Calculated properties

Calculations on GaAlN<sub>2</sub> (gallium aluminum nitride) (space group R-3m) with DFT (PBEsol) (remark: without LO-TO splitting) yield a maximum zone-center phonon frequency (no LO-TO splitting) of 683 1/cm.

With PET-OMAD-S (machine-learned potential), we obtain for Pt<sub>5</sub>InP (platinum indium phosphide) (space group P4/mmm) (remark: without LO-TO splitting) a maximum zone-center phonon frequency (no LO-TO splitting) of 341 1/cm.

Calculations on perovskite potassium zinc fluoride (space group Pm-3m) (at 3 GPa) with DFT (PBEsol) (remark: without LO-TO splitting) yield a maximum zone-center phonon frequency (no LO-TO splitting) of 460 1/cm. As measured, KZnF3 (Pm-3m) at ambient pressure has a highest zone-centre phonon of 408.1 cm⁻¹ (single crystal, infrared reflectivity at room temperature).

With r2SCAN+rVV10, we obtain for IrSi<sub>3</sub>P<sub>3</sub> (space group Cm) (remark: without LO-TO splitting) a maximum zone-center phonon frequency (no LO-TO splitting) of 553 1/cm.